According to r2SCAN, orthorhombic W3ReB2 (Fmm2, orthorhombic) has a cell volume per atom of 12.1 A^3/atom.

According to HSE06, rhombohedral AgMgF3 (R-3, rhombohedral) has a cell volume per atom of 13.7 A^3/atom.

At the PET-OMAD-S (machine-learned potential) level, BeMgZnTe3 (P3m1) shows a cell volume per atom of 27.6 A^3/atom.

At the PET-OMat-S (machine-learned potential) level, orthorhombic Ga3N2P (Imm2, orthorhombic) shows a cell volume per atom of 14.4 A^3/atom.

At the LDA level, Cu3Au-type LiAu3 shows a cell volume per atom of 15.6 A^3/atom. In experiments on it, the volume is 15.68 Å³/atom (diffraction).

At the PET-OMAD-S (machine-learned potential) level, rhombohedral Hf2MgB6 (R-3m, rhombohedral) shows a cell volume per atom of 9.7 A^3/atom.

At the r2SCAN level, orthorhombic Ca5Ga2N4 (Cmce, orthorhombic) shows a cell volume per atom of 17.4 A^3/atom.

At the r2SCAN level, cubic Na3TaO4 (I-43m, cubic) shows a cell volume per atom of 12.1 A^3/atom.

At the r²SCAN+U+rVV10 level, monoclinic LiVO2F (Cc, monoclinic) shows a cell volume per atom of 9.6 A^3/atom.

At the r2SCAN level, tetragonal KLaMn2O6 (P4/mmm, tetragonal) shows a cell volume per atom of 11.0 A^3/atom.

At the MACE-MPA-0 (machine-learned potential) level, Nb3Sb (Pm-3n) (at 6 GPa) shows a cell volume per atom of 18.3 A^3/atom. As measured, Nb3Sb (Pm-3n) at ambient pressure has a volume of 18.19 Å³/atom (diffraction).

According to r²SCAN+D4, orthorhombic BN (Immm, orthorhombic) has a cell volume per atom of 6.9 A^3/atom. Experiment gives BN (F-43m) a volume of 5.91 Å³/atom (diffraction).

According to r2SCAN, EuSeO3 (Ama2) has a cell volume per atom of 15.0 A^3/atom.

According to r²SCAN+rVV10, hexagonal La3SbSe2 (P63/mmc, hexagonal) has a cell volume per atom of 30.3 A^3/atom.

According to r2SCAN, hexagonal Zr5Sb3As (P63/mcm, hexagonal) has a cell volume per atom of 21.3 A^3/atom.

According to r²SCAN+rVV10, tetragonal CsRbSe (P4/nmm, tetragonal) has a cell volume per atom of 41.4 A^3/atom.